Simulation summary

DFT-PBEsol gives TiFeNiAl (F-43m, #216) a V/N of 12 Å3/atom. DFT-HSE06 predicts that a neutral He interstitial (He_i) in BaMnWO6 (P312, #149) (27-atom cell, μ_i = μ_i(pure element)) has a formation enthalpy of 0.4 eV. a learned potential gives a-LaSiAlOx (La:Si:Al = 40:35:25) a mass density (ρ) of 4.260 g/cm3, a number density (ρ_N) of 69.370 atoms/nm³ and a mean coordination of the cations of 5.333. r²SCAN+U, Reuss's bound at 300 K gives Ba4Cu2O7 (P21/c) a bulk modulus at 300 K (Reuss average, r2SCAN+U) of 83.1 GPa. DD-RSH-CAM gives a vacant O site (VO) in Na2Te2O5 (C2/c, #15) (8f site, fractional coordinates 0.25, 0.25, 0.37) (remark: further charges may be stable) a charge-state transition level (2+/0) referenced to the VBM of 2.73 eV and a charge-state transition level (2+/0) under the CBM of 2.67 eV. revPBE predicts that Heusler Co2MnGe has a local spin moment on Co of 1.02 Bohr magnetons and a local spin moment on Mn of 3.02 Bohr magnetons. When it is measured, the ordered moment is 0.75 μB (for Co, spin moment, neutron scattering) and the ordered moment is 3.61 μB (for Mn, spin moment, neutron scattering). r²SCAN+SOC predicts that Cs2PbCu2Br6 (C2/m, #12) has a SOC-corrected r2SCAN band gap of 1.52 eV. DFT-PBEsol gives Zn2HfTiN4 (Pc) a net spin moment of 0.0 μ_B/atom. DFT-r2SCAN predicts that Ce2VZnAs2O2 (P-4m2, #115) has an E_coh of 5.21 eV/atom and a calculated density of 6.59 g/cm3. GFN1-xTB (tight binding) predicts that ordered Ge0.125Si0.875C (F-43m, #216) has a lowest zone-centre optic mode frequency (negative when imaginary) of 183.1 cm⁻¹. DFT-r2SCAN predicts that LaCo3Cu2 (P6/mmm, #191) has a V/N of 15 Å3/atom. DFT-r2SCAN gives Zr3Mn2Al (P4/mmm, #123) (remark: metallic, and in good metals electrons carry most of the heat) a B/G ratio of 1.71, a compressional wave velocity of 5.23 km/s, a speed of sound (transverse waves) of 3.00 km/s, a v_m of 3.33 km/s, a Debye temperature θ_D of 372 K and a κ_min of 0.88 W/mK. DFT-r2SCAN gives Pt12ZnSb3 (P4/mmm) a PDOS(E_F) of platinum 5d orbitals per eV per atom of Pt of 0.44, a PDOS(E_F) of zinc 3d orbitals per eV per atom of Zn of 0.002, a PDOS(E_F) of antimony 5s orbitals per eV per atom of Sb of 0.042 and a PDOS(E_F) of antimony 5p orbitals per eV per atom of Sb of 0.30. r²SCAN+rVV10 gives VO(PO4) (P4/nmm, #129) a computed smallest direct gap of 1.98 eV. DFT-r2SCAN predicts that KNa3WO5 (C2/m, #12) has a stiffness matrix element C11 of 93.3 GPa, a stiffness matrix element C12 of 39.7 GPa, a stiffness matrix element C13 of 30.8 GPa, a stiffness matrix element C22 of 78.6 GPa, a stiffness matrix element C23 of 45.5 GPa and a stiffness matrix element C33 of 88.4 GPa. r²SCAN+D4 gives SbAs (C2/m, #12) a net spin moment of 0.0 μ_B/atom. r²SCAN+U predicts that orthorhombic YMnO3 (Pnma) (remark: without LO-TO splitting) has a highest Γ-point phonon frequency of 626 cm⁻¹. When it is measured, the highest zone-centre phonon is 617.3 cm⁻¹ (powder, polarized micro-Raman at room temperature). r²SCAN+U+rVV10 predicts that CaTi4O8 (P-1, #2) has a V/N of 13 Å3/atom. r²SCAN+rVV10 predicts that MgWO4 (C2/c, #15) has a stiffness matrix element C11 of 248 GPa, a stiffness matrix element C12 of 33.1 GPa, a stiffness matrix element C13 of 92.1 GPa, a stiffness matrix element C22 of 44.2 GPa, a stiffness matrix element C23 of 21.0 GPa and a stiffness matrix element C33 of 226 GPa. DFT-r2SCAN gives Rb2RuO2F4 (C2/m, #12) an E_above_hull of 0.0 meV per atom, an E_coh of 4.05 eV/atom and a calculated density of 4.32 g/cm3. r²SCAN shifted to the HSE06 gap predicts that TbHo2TmN4 (P2/m) (remark: 4f levels left out) has a computed absorption onset energy minus bandgap of 0.32 eV, an absorption threshold for vertical transitions at α = 10 μm⁻¹ of 1.39 eV, a direct absorption coefficient at 589 nm of 21 per μm and a photovoltaic efficiency limit of a 0.5 μm film from direct optical transitions of 22.7 %. DFT-r2SCAN predicts that Sc2WRu5Si2 (P4/mbm, #127) has an average Bader charge of Sc of 1.65 e, an average Bader charge of W of 0.78 e, an average Bader charge of Ru of -1.05 e and an average Bader charge of Si of 0.58 e. DFT-r2SCAN gives the (001) surface of Gd2BiO2 (I4/mmm) (ending in Gd over 2 O) a work function of 4.0 eV. r²SCAN+SOC gives WFe2Pt (I-4m2) a magnetic anisotropy constant K of 4.70 MJ/m³, a MAE of 0.79 meV per magnetic atom, a μ₀H_K of 14 T, a hardness parameter κ of 2.93, an upper limit of the energy product of 137 kJ/m³ and a spin-only magnetisation of 0.83 T.